| compound | space group | system | theory | remark | V/N [Å3/atom] | experimental value |
|---|---|---|---|---|---|---|
| orthorhombic ordered Zr0.5Ti0.5O2 | #47 | 1 + 1 superlattice | PBEsol | - | 12 | - |
| Ta9VO25 | I-4 | - | r2SCAN | - | 14 | - |
| Zr2VMo3N6 | P312 | - | HSE06 | - | 10 | - |
| cubic Mo26Ga | #229 | no spin | r2SCAN | - | 16 | - |
| ZnI | P63/mmc | - | HSE06+D3 | - | 31 | - |
| rhombohedral Sc4MgRu2Ga | #166 | - | r2SCAN | - | 18 | - |
| triclinic Ga2O2(SeO3) | #1 | - | r2SCAN+rVV10 | - | 12 | - |
| Ir2Rh3 | P21/m | - | PBEsol | - | 14 | - |
| triclinic Lu4Sc4GaAl7O24 | #2 | - | HSE06 | - | 10 | - |
| monoclinic Tl2Hg2PtBr8 | #12 | - | r2SCAN+rVV10 | - | 30 | - |
| rhombohedral MnRuRhGa | #160 | at 3 GPa | MACE-MPA-0 (machine-learned potential) | - | 14 | - |
| rhombohedral SrAg2Ga | #166 | -1.6% uniaxial strain along [1-100] | PBEsol | - | 24 | - |
| monoclinic C10H6N4O4 | #14 | - | r2SCAN+rVV10 | - | 10 | volume 10.96 Å³/atom (295 K, diffraction) |
| hexagonal hydrogen | #194 | - | HSE06+D3 | doubtful: two programs disagree under rVV10 | 11 | - |
| tetragonal CaRu2B2 | #139 | - | r2SCAN | - | 16 | - |
| orthorhombic K2RbTlCd2Si2S8 | #16 | - | PBEsol | - | 24 | - |
| C28H22O2S4 | P21/c | at 3 GPa | LDA | - | 9 | C28H22O2S4 (P21/c) at ambient pressure: volume 10.96 Å³/atom (173 K, diffraction) |
| monoclinic palladium aluminate | #12 | - | r2SCAN | - | 10 | - |
| trigonal Rb3TlW2S8 | #164 | - | r2SCAN+rVV10 | - | 31 | - |
| monoclinic CoPt2Ni8 | #12 | - | r2SCAN | - | 12 | - |
| tetragonal B2NAs | #122 | - | PBEsol | - | 9 | - |
| monoclinic Ca3Pd7P4 | #12 | - | r2SCAN | - | 17 | - |
| Mg3SSe2 | P3m1 | - | r2SCAN+D3(BJ)-ATM | - | 25 | - |
| rhombohedral Zr2Fe2Co15 | #166 | - | r2SCAN | - | 12 | - |
| tetragonal V7Ir | #139 | - | PET-OMat-S (machine-learned potential) | - | 13 | - |
| orthorhombic CaPdH4 | #71 | - | PET-OMAD-S (machine-learned potential) | doubtful: it relaxed to a cell whose proportions differ from the given one's by over 8% | 10 | - |
| La3Pt4In7 | C2/m | - | r2SCAN | - | 23 | - |
| ilmenite-type CuVO3 | #148 | - | r2SCAN | - | 10 | - |
| Ni6Zn2C | Fm-3m | - | r2SCAN | - | 10 | - |
| monoclinic Cs2SiS3 | #12 | - | r2SCAN | - | 34 | - |
| In2MoO6 | C2/c | - | r2SCAN+rVV10 | - | 12 | - |
| monoclinic CaMnSe2O8 | #12 | - | SCAN+rVV10 | - | 14 | - |